{"compound": "HfSe4Br2Cl4", "space_group": "P-1", "method": "r2SCAN+rVV10", "field gradient Vzz (Hf) [×10²¹ V/m²]": -20.2, "field gradient's asymmetry (Hf)": 0.81, "quadrupole coupling size (Hf) [MHz]": 1644, "highest NQR line (Hf) [MHz]": 327, "field gradient Vzz (Br) [×10²¹ V/m²]": 12.4, "field gradient's asymmetry (Br)": 0.95}
{"compound": "Ba4Ta2O9 (0001) (P63/m) on Bi2Te3 (0001) (R-3m)", "method": "r2SCAN+rVV10 with HSE06 band edges", "valence offset (film less substrate) [eV]": 0.272, "conduction offset (film less substrate) [eV]": 5.61}
{"compound": "intermetallic Ti2Ni3Pt4", "space_group": "C2/m", "method": "r²SCAN", "mean Bader charge (Ti) [e]": 1.61, "mean Bader charge (Ni) [e]": 0.02, "mean Bader charge (Pt) [e]": -0.82}
{"compound": "Lu7Y8VO16(O2)8 (0 1 0) surface", "space_group": "Cm", "method": "r²SCAN", "surface energy [J/m2]": 1.35}
{"compound": "potassium mercury arsenide KHgAs", "space_group": "P63/mmc", "method": "HSE06 + spin-orbit coupling", "undoped carriers of each sign (300 K) [per cm³]": 4.6e+17, "undoped carriers of each sign (600 K) [per cm³]": 6.3e+18, "undoped carriers of each sign (900 K) [per cm³]": 1.9e+19}
{"compound": "LaCe2YN4", "space_group": "P2/m", "method": "HSE", "sizes of the largest moments within atomic spheres (Ce) [μB]": 0.90}
{"compound": "MgZn3S3Te", "space_group": "Pm", "method": "PET-OMat-S (machine-learned potential)", "bulk modulus [GPa]": 57}
{"compound": "rubidium lanthanum cerium selenide Rb3LaCe2Se6", "space_group": "C2/m", "method": "r2SCAN+rVV10", "nearest neighbours (Ce–Se) [Å]": 3.00, "nearest neighbours (La–Se) [Å]": 3.03, "nearest neighbours (Rb–Se) [Å]": 3.44}
{"compound": "calcium nickel palladium oxide CaNiPd3O8", "space_group": "R-3m", "system": "T = 300 K", "method": "r2SCAN+U", "median speed (heat carriers along the worst direction) [km/s]": 1.9, "median lifetime (heat carriers along the worst direction) [ps]": 29}
{"compound": "molybdenum vanadium sulfide MoVS4", "space_group": "P2/m", "method": "r2SCAN+D3(BJ)", "lowest optical phonon at the zone centre (negative if imaginary) [cm⁻¹]": 90.21}
{"compound": "cubic BaSnO3", "space_group": "Pm-3m", "method": "GGA-PBEsol", "isotropic shear modulus [GPa]": 96.7, "isotropic Young's modulus [GPa]": 239, "isotropic Poisson's ratio": 0.236, "elastic constant C11 [GPa]": 284, "elastic constant C12 [GPa]": 84.7, "elastic constant C13 [GPa]": 84.7, "expt.": "shear modulus = 99.9 GPa (ceramic, 298 K, 95% dense), Young's modulus = 244 GPa (powder, ultrasonic pulse-echo), Poisson's ratio = 0.22 (ceramic, 298 K, 95% dense, derived from measured E and G)"}
{"compound": "strontium yttrium manganese oxide Sr2YMnO5", "space_group": "P-42m", "method": "r2SCAN+U", "largest atomic moment [μB]": 3.13, "magnetisation [T]": 0.00, "lead of parallel spins over the best other order [meV per magnetic atom]": -5}
{"compound": "Mn2Pd3O8", "space_group": "C2/m", "method": "HSE", "electronic permittivity": 7.21, "refractive index": 2.69, "birefringence": 0.496, "reflectance below the gap": 0.209, "electronic polarisability [Å³ per formula unit]": 24.6}
{"compound": "intermetallic Ta3V8Au", "space_group": "P3m1", "system": "neutral Ta vacancy (next to 1 Au, 3 Ta and 12 V), pure-element reservoirs, 36-atom supercell", "method": "HSE", "remark": "doubtful: it includes the strain energy of another functional's geometry", "defect formation energy [eV]": 5.63}
{"compound": "YNi2Cu10", "space_group": "Fmmm", "method": "r²SCAN", "absorption of a small sphere in water (400 to 700 nm) [μm²/μm³]": 18, "absorption of a small sphere in water (700 to 1350 nm) [μm²/μm³]": 4.2}
{"compound": "amorphous (HfO2)0.802(Sc2O3)0.198", "method": "r2SCAN+rVV10", "remark": "a learned potential made the glass", "density [g/cm³]": 7.84}